Compound & Space group & Case & Theory & Remark & Result & experiment \\
\hline
junction between β-AlGaO$_3$ and β-(Al$_x$Ga$_{1-x}$)$_2$O$_3$ (x = 0.25) on β-Al$_{0.5}$Ga$_{1.5}$O$_3$(010) & - & - & a dielectric-dependent hybrid + spin-orbit coupling & this method failed a lab check: barrier for holes & hole barrier from the first layer into the second -0.0611 eV & - \\
Mn-Rh compound MnRh$_3$ & Pm$\bar{3}$m & - & DFT-r2SCAN & - & unscreened plasma energy of free electrons 5.25 eV; lowest plasmon 9.13 eV; plasmonic quality −ε1/ε2 at 633 nm 0.76; sunlight absorbed by an opaque piece 24 %; daylight through a 10 nm film 15 %; mean interband ε2 from 800 to 2500 nm 80 & - \\
indium sesquiselenide & Imm2 & - & r²SCAN+rVV10 & - & highest mode slope 4.7 cm-1/GPa; highest mode Gruneisen parameter 0.58; least Gruneisen parameter of modes from 50 cm-1 -0.1; bulk modulus 29 GPa & In2Se3 (beta' (monoclinic, layered), C2/m): bulk modulus = 41.7 GPa (powder, synchrotron XRD in diamond anvil cell) \\
magnesium mercury sulfide MgHgS$_2$ & R3m & - & PET-OMAD-S (machine-learned potential) & - & elastic constant C44 13.84 GPa; Poisson's ratio (Hill average) 0.377; longitudinal speed of sound in a polycrystal 3.920 km/s; transverse speed of sound in a polycrystal 1.743 km/s; elastic Debye temperature 203.4 K & - \\
lithium zinc oxide Li$_6$ZnO$_4$ & P4$_2$/nmc & - & r²SCAN+rVV10 & - & formation energy -1.96 eV/atom & - \\
CCsN$_5$O$_2$ & Cc & - & G0W0+BSE & - & binding energy of the lowest direct exciton 3.880 eV; energy of the lowest bright exciton 4.943 eV & - \\
potassium copper magnesium chloride K$_2$Cu$_2$MgCl$_6$ & C2/m & - & r²SCAN+rVV10 & - & electron effective mass 0.53 m_e & - \\
niobium telluride Nb$_5$Te$_4$ & I4/m & (110) surface, d$_{slab}$ = 14.5 Å & DFT-PBEsol & - & work function 3.83 eV & - \\